Q: What does DFT-PBEsol give for α-GaCuO2 (+1% biaxial strain in the (10-10) plane)?
A: The atomic volume is 11.0 Å³ per atom.
In the lab, unstrained GaCuO2 (R-3m) shows a volume of 11.32 Å³/atom (diffraction).

Q: What does DFT-PBEsol give for RbLiCdSeS (C2221)?
A: The atomic volume is 24.8 Å³ per atom.

Task: estimate the r2SCAN+D3(BJ) result for OBr2 (No. 141).
Answer: atomic volume 23.8 Å³ per atom

Q: What does DFT-r2SCAN give for intermetallic Zr2Pd5Pt5 (No. 12)?
A: The atomic volume is 15.8 Å³ per atom.